As measured, GaP (F-43m) has a band gap of 2.25 eV (p-type). With HSE06@PBE, we obtain for GaP (gallium phosphide) (R-3m) a calculated band gap of 1.5 eV.
Calculations on ThNF (thorium nitride fluoride) (R-3m) with r2SCAN+rVV10 yield a mass density of 9.44 g/cm^3, an energy relative to the most stable decomposition products of -117 meV atom⁻¹ and an energy of cohesion of 7.19 eV/atom.
Calculations on Na4SnSb3 (Pmm2) with DFT (PBE) yield a net magnetic moment μ of 0.0 μB/atom.
Experimentally, UO3 (Pm-3m) has a density of 6.7 g/cm³ (δ, cubic). Calculations on UO3 (Pm-3m) with r2SCAN+U yield a mass density of 6.68 g/cm^3.
In experiments on BiCl3 (phase not stated), the formation enthalpy is -379.1 kJ/mol (298 K). Calculations on BiCl3 (Pnma) with r2SCAN+rVV10 yield a formation energy of -1.2 eV/atom.
Calculations on MgAl2O4 spinel (Fd-3m) with TPSS yield an average electron effective mass of 0.37 m0.
With DFT (PBE), we obtain for CeOs2B2 (Fddd) a bulk modulus of 199 GPa.
Calculations on antifluorite sodium selenide (at 2 GPa) with vdW-DF yield a calculated minimum vertical band gap of 2.399 eV.
With r2SCAN+rVV10, we obtain for SrIn3 (I4/mcm) a solar absorptance αs (flat surface) of 19 %, a −ε1/ε2 at 532 nm of 1.61, a reflectance (532 nm) of 79 %, a visible light transmission (VLT) at 10 nm film thickness of 25 %, a polarised reflectance contrast ΔR at 532 nm of 0 points and a plasma frequency anisotropy ωp,mid/ωp,max along the principal axes of 1.
Experimentally, unstrained AuGa2 (fluorite, Fm-3m) has an electron–phonon coupling constant of 0.442 (single crystal, by McMillan's formula, from measured Tc, assuming mu* = 0.1). With r2SCAN meta-GGA, we obtain for fluorite-type AuGa2 (on the lattice of PtGa2) an EPC constant λ of 0.745 and an electronic MFP λe (T = 300 K) of 9.286 nm.
Experiment gives Pt (fcc, Fm-3m) at ambient pressure a plasma energy of 5.15 eV (optical). Calculations on Pt (platinum) (Fm-3m) (at 6 GPa) with DFT (PBE) yield a density of states within about 0.2 eV of the Fermi energy of 1.833 states/eV per atom, a mean carrier speed at the Fermi energy of 4.224 10⁵ m/s, a Drude plasma energy ħω_p averaged over directions of 8.729 eV and a product of resistivity and electron mean free path, averaged over directions of 3.516 10⁻¹⁶ Ω m².
With DFT (PBEsol), we obtain for KBa3 (Fm-3m) a volume of 61 Å3/atom.
Calculations on CePd2As2 (P4/nmm) with DFT (PBE) yield a volume of 20 Å3/atom.
Calculations on Tl2Zn3Ga4S12 (I-4) with HSE06 hybrid DFT yield a calculated smallest valence-to-conduction band separation at the same k-point of 2.32 eV.
With HSE06 hybrid DFT, we obtain for CuGa3P2Se2 (P-4m2) a calculated band gap of 1.6 eV.
In the lab, Pb (Fm-3m) shows a mean surface energy of 0.56 J/m² (generally measured just below melting point). Calculations on the (100) surface of face-centered cubic lead with r2SCAN meta-GGA yield a γ_surf of 0.3 J m-2.
With HSE06 hybrid DFT, we obtain for Bi2O2Se (bismuth oxyselenide) (I4/mmm) a calculated smallest valence-to-conduction band separation at the same k-point of 2.19 eV, a mass density of 9.55 g/cm^3 and an energy relative to the most stable decomposition products of -29 meV atom⁻¹.
Calculations on Ni2RuBe2 (I4/mmm) with r2SCAN meta-GGA yield a volume of 10 Å3/atom.
Calculations on LiSrCo4P4 (P4/mmm) with r2SCAN meta-GGA yield a volume of 14 Å3/atom.
Calculations on LiBeF3 (lithium trifluoroberyllate) (R-3) with r2SCAN+rVV10 yield a calculated band gap of 8.7 eV.
With r2SCAN meta-GGA, we obtain for Ba2CaWO6 (barium calcium tungstate) (I4/m) (species: CO2) an energy released on CO2 uptake of 1.63 eV per molecule and a first-step gravimetric CO2 capacity of 14.8 %.
Calculations on SrGa2I4 (C2/m) with DD-RSH-CAM with spin-orbit coupling yield a calculated energy by which the lowest direct gap exceeds the band gap with the DD-RSH-CAM functional of 0.11 eV.
As measured, Mo (Im-3m) has a density of 10.28 g/cm³ and a = 3.147 Å (body-centred cubic). With DFT (PBEsol), we obtain for body-centered cubic molybdenum a mass density of 10.38 g/cm^3, a mean NN distance of 2.712 Å, a cell length a of 3.131 Å and an average distance from Mo to its 8 nearest neighbors of 2.712 Å.
Calculations on K2TaVO6 (Fm-3m) with DFT (PBEsol) yield a formation energy of -2.5 eV/atom.